Formula; Symmetry; Case; expt.; Theory; Remark; Result
anticotunnite Mg2Si; -; -; -; r²SCAN + SOC; The undoped crystal's own electrons and holes change the coefficient by 10 μV/K or more up to 10²¹ per cm³ at 300 K, up to 10²¹ at 600 K and up to 10²¹ at 900 K, and the second set's often at heavier doping and lower temperature too. Those values hang on the overlap, and on giving electrons and holes the same relaxation time. r2SCAN can close a real gap; "undoped electrical conductivity over relaxation time along the a axis at 300 K 120 ×10¹⁸ per Ω m s; undoped electrical conductivity over relaxation time along the a axis at 600 K 130 ×10¹⁸ per Ω m s; undoped electrical conductivity over relaxation time along the a axis at 900 K 130 ×10¹⁸ per Ω m s; σ_bb/τ at zero doping and T = 300 K 100 ×10¹⁸ per Ω m s; σ_bb/τ at zero doping and T = 600 K 110 ×10¹⁸ per Ω m s; σ_bb/τ at zero doping and T = 900 K 120 ×10¹⁸ per Ω m s"
Y5Ag4Zn; P4/mmm; -; -; DFT-r2SCAN; -; "hyperbolic window width 0.00 eV; interband ε_2 averaged over 800–2500 nm 32"
Sc2Pt2SnTe; I-42d; (110) surface; -; DFT-r2SCAN; -; E_surf 1.29 J m-2
PbS; P21/m; -; PbS (galena, Fm-3m): bulk modulus 58.6 GPa (single crystal, 298 K, adiabatic); r²SCAN+rVV10; -; bulk modulus K 26 GPa
RhPO4; Imma; -; -; DFT-r2SCAN; -; V/N 12.2 Å^3/atom
CsCuFe2Cl8; C2/m; -; -; r²SCAN+U+rVV10; -; "m_h* (∥ b) 2.7 m_e; effective hole mass parallel to a 22 m_e"
AgPuF6; R-3; -; -; r²SCAN+U; -; calculated bandgap energy 0.84 eV
PaSiO4F; C2/m; -; -; DFT-HSE06; -; "calculated E_g^dir 4.64 eV; calculated electronic band gap E_g with SOC included 4.53 eV; calculated minimum direct band gap with spin-orbit coupling 4.56 eV"
cubic KCl (100) on top of cubic CsF (100); -; -; -; r²SCAN+rVV10; -; "interfacial work of separation 0.354 J m-2; shortest interfacial contact distance 2.85 Å; interface dipole (ID) 1.80 eV"
Zn3WN4; I-42m; n-type carriers; -; HSE06 + SOC; -; (PF/τ)_max (300 K, abs(S) ≥ 100 μV/K) 8.3 ×10¹⁰ W/(m K² s)
Ag2BeSiSe4; I-4; electrons; -; HSE06 + SOC; -; "Seebeck coefficient S at T = 300 K and doping concentration 1e+18 cm⁻³ -272 uV/K; Seebeck coefficient S at T = 300 K and doping concentration 1e+19 cm⁻³ -106 uV/K; Seebeck coefficient S at T = 300 K and doping concentration 1e+20 cm⁻³ -28 uV/K"
In6SbO12; R-3; (21-34) slab, top layer InO3, then In4SbO6; -; DFT-r2SCAN; -; half the trace of the surface stress tensor (tensile positive) 1.6 N/m
Ca4ZnAl; P4/mmm; -; -; DFT-r2SCAN; -; "ω_p 4.03 eV; root mean square (RMS) electron velocity on the Fermi surface 5.04 ×10⁵ m/s; ρ·λ 17.0 ×10⁻¹⁶ Ω m²; ω_p,min 3.99 eV; largest principal plasma frequency 4.05 eV; resistivity × MFP along the best axis 16.8 ×10⁻¹⁶ Ω m²"
CaTlO6I; P312; -; -; DFT-PBEsol; -; "softest optical mode frequency at q = 0 (negative if unstable) 51.25 1/cm; mean clamped-ion dielectric constant 4.037; orientationally averaged refractive index in the long-wavelength limit 2.009"
BaGe2O5; Cmce; -; -; DFT-r2SCAN; -; "axial thermal expansivity (1/a)(da/dT) at 300 K 7.2 ×10⁻⁶ K⁻¹; thermal expansion coefficient along the b axis at 300 K 6.1 ×10⁻⁶ K⁻¹; axial thermal expansivity α_c at 300 K 18.1 ×10⁻⁶ K⁻¹"
NiRh2F11; Iba2; -; -; r²SCAN+U+rVV10; -; "in-plane electron mass 7.5 m_e; density of states effective mass for electrons 8.6 m_e; conduction-band effective DOS at 300 K 6.3e+20 per cm³; energy offset of the next same-spin conduction band 0.00 eV; ΔE from CBM to opposite-spin CBM 1.90 eV; hole mass 13 m_e"
ZnCN2; R-3m; -2.4% biaxial strain in the (11-20) plane; unstrained ZnCN2 (I-42d): band gap 4.32 eV (indirect gap); DFT-HSE06; -; calculated bandgap energy 3.31 eV
AlV2O4; I41/amd; -; -; r²SCAN+U; -; "current spin polarization along the optimal direction 76 %; maximum altermagnetic spin splitting 0.96 eV; average altermagnetic spin splitting 0.095 eV"
KCdSbTe3; P21/m; -; -; r²SCAN+rVV10; -; "E_hull 6 meV atom⁻¹; E_coh 2.67 eV atom⁻¹; density ρ 5.15 g/cm³; E_form (SOC) -0.565 eV atom⁻¹"
Mo2V2S5Te3; Cm; -; -; rVV10; -; electronic density of states near the Fermi level (within about 0.4 eV) 0.574 states/eV per atom
Mg2FeH6; Fm-3m; at p = 20 GPa; -; LDA (VWN); -; CBM effective mass 0.88 m_e
FePaF6; Immm; -; -; r²SCAN+U shifted to the HSE06 gap; -; "real part of the refractive index for E ∥ a at 589 nm 1.44; refractive index along the b axis at 589 nm 1.43; refractive index along the c axis at 589 nm 1.44"
MnSbSe4; C2/m; -; -; r²SCAN+rVV10; -; "r.m.s. amplitude of vibration of selenium parallel to the a axis at 298 K 0.111 Å; rms displacement u_rms of Se along [010] at T = 298 K 0.100 Å; rms displacement of Se along c at 298 K 0.105 Å"
ScCu8In3; R3m; -; -; DFT-r2SCAN; -; "imaginary part of the interband dielectric function at 3 eV 14; imaginary part of the interband dielectric function at 5 eV 6.5"